Computed values

r²SCAN run on Mn8CoNiPt6 (space group Cmmm), (100) surface finished: surface energy per unit area = 2.09 J/m^2
r²SCAN+U run on KNaV4O9·2H2O (space group #15) finished: B/G = 2.07, longitudinal sound velocity vL = 5.39 km/s, vt = 2.92 km/s, average sound speed v_avg = 3.26 km/s, Debye temperature = 416 K, theoretical minimum κL = 1.1 W/(m K)
r²SCAN run on HfBiSb (space group #129), 1/1 superlattice finished: crystal density = 10.85 g/cc, average nearest-neighbour interatomic distance = 2.974 Å, lattice parameter a = 4.228 Å, unit cell dimension c = 8.719 Å, average bond length from Sb to its 5 closest atoms = 3.089 Å, average bond length from Bi to its 5 closest atoms = 3.036 Å
r²SCAN run on InGa2AlSb4 (space group P3m1) (remark: doubtful: the gap is so narrow that the bands may be inverted) finished: hole effective mass mh* harmonically averaged over directions = 0.077 m₀
r²SCAN+rVV10 with HSE06 band edges run on KDyS2 (space group R-3m), Zr on Dy's site, in the growth that favours it most (remark: further charges may be stable) finished: formation energy at the VBM for charge state +1 = -2.22 eV, formation energy at the VBM for charge state 0 = 0.21 eV, formation energy at the VBM for charge state -1 = 3.56 eV
r²SCAN run on SrY2Zn3 (space group #123) finished: distance between the nearest yttrium and zinc atoms = 3.03 Å, distance between the nearest strontium and zinc atoms = 3.38 Å
r²SCAN run on PbTiO3 (space group #15) finished: volume = 15.9 Å3/atom; vs expt.: PbTiO3 (P4mm): volume = 12.67 Å³/atom (158 K, diffraction)
HSE06 + spin-orbit coupling run on Bi3O5 (space group P-1), holes finished: thermoelectric power at 600 K and a carrier density of 1e+18 cm⁻³ = 726 μV/K, thermoelectric power at 600 K and a carrier density of 1e+19 cm⁻³ = 527 μV/K, thermoelectric power at 600 K and a carrier density of 1e+20 cm⁻³ = 330 μV/K, thermoelectric power at 600 K and a carrier density of 1e+21 cm⁻³ = 135 μV/K
r²SCAN and r²SCAN+rVV10 run on Ag2SiSe3 (space group Cmc21) finished: ε_inf = 7.59, vibrational part of the static dielectric constant = 2.91, refractive index (RI) = 2.76, refractive index anisotropy (Δn) = 0.165, electronic zero-frequency reflectivity R(0) = 0.219, electronic polarizability = 23.8 Å³ per formula unit
r²SCAN run on Ca3Pd (space group #62) finished: lattice vibrational free energy at 50 K = 21 meV per atom, lattice vibrational free energy at 100 K = 15 meV per atom, lattice vibrational free energy at 200 K = -11 meV per atom, lattice vibrational free energy at 298 K = -49 meV per atom, lattice vibrational free energy at 600 K = -209 meV per atom, lattice vibrational free energy at 1000 K = -481 meV per atom
r²SCAN + spin-orbit coupling run on BaFeRhAs2 (space group #119) finished: Fe orbital moment for magnetization along [110] = 0.073 μ_B, Rh orbital moment for magnetization along [110] = 0.012 μ_B
HSE06 run on Ce2Pt4ZnSn3 (space group P-4m2) finished: near-Fermi-level density of states (DOS, window half-width ≈ 0.2 eV) = 0.401 states/eV per atom, spin polarisation of the electronic states near the Fermi level = -1.25 %, largest single-site spin moment (m_max) = 0.994 μ_B
r²SCAN+rVV10 shifted to the HSE06 gap run on Tl2HfBr6 (space group #148) finished: long-wavelength index of refraction = 2.12, ε_inf = 4.48, refractive index n (λ = 589 nm) = 2.20, Δn (long-wavelength limit) = 0.023, double refraction for 589 nm light = 0.027, Abbe number = 18
r²SCAN+U run on Sc2GaTiO5 (space group C2/m) finished: crystal density = 4.00 g/cc, decomposition energy (negative if stable) = 63 meV per atom, electronic density of states at the Fermi level N(EF) = 0.04 per eV per atom
LDA run on CdSn2As2 (space group #166) finished: minimum optical phonon frequency ω_min at the Γ point (imaginary modes negative) = 63.77 cm⁻¹
r²SCAN shifted to the HSE06 gap run on ScRhO3 (space group Pnma) finished: long-wavelength index of refraction = 2.60, ε_inf = 6.78, refractive index n (λ = 589 nm) = 2.78, Δn (long-wavelength limit) = 0.101, double refraction for 589 nm light = 0.115, Abbe number = 11
r²SCAN run on VW2C2N (space group #38) (remark: doubtful) finished: λ = 0.095, electronic MFP λe (T = 300 K) = 29.30 nm
r²SCAN run on AgMgPO4 (space group #2) finished: ⟨q_Bader⟩(Ag) = 0.69 e, ⟨q_Bader⟩(Mg) = 1.78 e, ⟨q_Bader⟩(P) = 3.88 e, ⟨q_Bader⟩(O) = -1.59 e
r²SCAN run on MgSn(PO4)2 (space group #12) finished: electron polaron coupling constant α = 2.39, binding energy of the electron polaron = 174 meV, polaronic electron mass = 0.93 m₀, average ħω_LO = 70 meV
HSE06 run on In4Al4NAs7 (space group #160), at 2 GPa finished: volume = 23.2 Å3/atom
HSE06 run on Sb2.571Bi1.429GeTe7 (space group #164), disordered solid solution finished: calculated electronic band gap = 0.70 eV
r²SCAN run on BaAu2SnSeS3 (space group P1) finished: powder SHG coefficient = 13.0 pm/V, largest second-harmonic generation d coefficient for all-parallel polarisations = 24.3 pm/V, nonlinear optical Miller delta δM = 0.075 pm/V
r²SCAN+rVV10 run on C4H4BrN2O3Rb (space group #14) finished: energy above the convex hull = 83 meV per atom, atomization energy per atom = 4.83 eV atom⁻¹, crystal density = 2.53 g/cc
r²SCAN+rVV10 run on Tl2TeS3 (space group Pnma) finished: B/G = 2.51, longitudinal sound velocity vL = 2.37 km/s, vt = 1.21 km/s, average sound speed v_avg = 1.35 km/s, Debye temperature = 134 K, theoretical minimum κL = 0.29 W/(m K)